r2SCAN+rVV10 gives orthorhombic RbAlTi2O6 (Immm) a crystallographic density Dx of 3.80 g/cm3, an energy relative to competing phases of 30 meV atom⁻¹ and a cohesive energy (E_coh) of 6.33 eV per atom.

PBE force theorem gives orthorhombic SrCaTc2O6 (Pmc21) (transition: Néel) a Curie–Weiss temperature from the magnetic force theorem of -679 K, an energy width of the spin-wave dispersion within the force-theorem approach of 287 meV and a spin-wave velocity (magnetic force theorem) of 102.1 km/s.

PBE+D3(BJ) predicts that rutile SnO2 (ε_biax = +4.5% in the (001) plane) has a theoretical lowest direct band-gap energy E_dir of 0.491 eV. In experiments on unstrained SnO2 (rutile, P42/mnm), the band gap is 3.5 eV.

r2SCAN+rVV10 predicts that monoclinic SiSe (C2/m) has a theoretical bandgap of 0.0 eV.

PBEsol gives trigonal In2AlN3 (P-3m1) a ΔHf of -0.3 eV per atom.

r²SCAN predicts that tetragonal CeOF (P4/nmm) has a crystallographic density Dx of 6.25 g/cm3, an energy relative to competing phases of 28 meV atom⁻¹ and a cohesive energy (E_coh) of 6.61 eV per atom.

PET-MAD-S 1.6+D3(BJ) (machine-learned potential) gives a 2D form of rhombohedral KYF2I2 (R3m) (1-layer) a cleavage energy of 0.6 J/m2.

PBEsol predicts that monoclinic Mg2Cd2Se3S (Cm) has a longitudinal sound velocity vl (polycrystalline) of 4.089 km/s, a polycrystalline transverse sound velocity of 1.875 km/s and a Debye temperature from elastic wave velocities of 211.7 K.

PET-OMAD-S (machine-learned potential) predicts that tetragonal Na2HgO2 (I4/mmm) (under 7.5 GPa) has an average κL at room temperature of 11.98 W/(m K), a κ_lat ⊥ c at room temperature of 12.13 W/(m K), a lattice thermal conductivity κL along c at room temperature of 11.68 W/(m K) and a κl,avg (300 K, no isotope scattering) of 12.09 W/(m K).

r²SCAN predicts that tetragonal ScPt4AuGe (P4/mmm) has a crystallographic density Dx of 15.82 g/cm3, an energy relative to competing phases of 14 meV atom⁻¹, a cohesive energy (E_coh) of 5.64 eV per atom and a density of states at the Fermi level of 0.22 per eV per atom.

r²SCAN predicts that tetragonal LaZrSiH (P4/nmm) has a μ_0M_s of 0.00 T and an absolute DOS spin polarization at EF of 0.0 %.

PBE predicts that tetragonal TaO(AsO4) (P4/n) has a ΔHf of -2.0 eV per atom.

r2SCAN+rVV10 gives Na2P2O3S3 (P1) a net magnetization of 0.0 Bohr magnetons per atom.

r²SCAN gives hexagonal AcAl11SiO17N2 (P63mc) an Eb (hydrogenic donor) of 56.62 meV, an aB* of a hydrogen-like donor of 11.0 angstrom and an effective static dielectric constant seen by a point charge of 11.5.

SCAN gives wurtzite BP ((11-20) plane strained biaxially by +2.4%, remaining dimensions unchanged) a theoretical lowest direct band-gap energy E_dir of 2.827 eV. Experiment gives BP (F-43m) a smallest direct gap of 4.25 eV (film, photo- and electroreflectance).

r²SCAN predicts that tetragonal Co2ReO6 (P42/mnm) has a V/N of 9 A^3/atom.

WC predicts that rock salt LuS (Fm-3m) has a near-Fermi-level density of states (DOS, window half-width ≈ 0.2 eV) of 0.398 states/eV per atom and an avg. Fermi velocity vF of 9.830 10⁵ m/s.

r2SCAN+rVV10 with independent particles and r2SCAN+rVV10's gap predicts that rhombohedral Li4CdP2 (R3m) has an ion-clamped dielectric constant within the independent-particle approximation (IPA) of 8.65 and a difference in optical absorption threshold between polarizations of 0.14 eV.

r²SCAN gives triclinic Zn3Sn7 (P-1) a theoretical bandgap of 0.0 eV.

HSE06 gives cubic Li6NBr3 (Fm-3m) a ΔHf of -1.1 eV per atom.

PBEsol predicts that rhombohedral NiAl (R-3m) has an elastic stiffness constant C33 of 296.2 GPa, an elastic stiffness constant C44 of 63.44 GPa, a Poisson's ratio (Voigt–Reuss–Hill average) of 0.324, a longitudinal sound velocity vl (polycrystalline) of 6.119 km/s, a polycrystalline transverse sound velocity of 3.124 km/s and a Debye temperature from elastic wave velocities of 447.6 K. As measured, NiAl (Pm-3m) has a Poisson's ratio of 0.313 (298 K).

r²SCAN gives cubic BeF2 (I-43m) a crystallographic density Dx of 1.63 g/cm3 and a cohesive energy (E_coh) of 5.34 eV per atom. Experimentally, BeF2 (amorphous) has a density of 1.986 g/cm³ (298 K). Experimentally, BeF2 (phase not stated) has a cohesive energy of 359.4 kcal/mol.

r²SCAN gives La3S3Cl (R3c) a rigidity modulus of 23 GPa and an elastic modulus of 60 GPa.

HSE06 gives double perovskite Cs2CuSbCl6 a theoretical bandgap of 1.7 eV. In experiments on Cs2CuSbCl6 (double perovskite, Fm-3m), the optical gap is 1.5 eV (film, 298 K, direct, UV-Vis Tauc plot).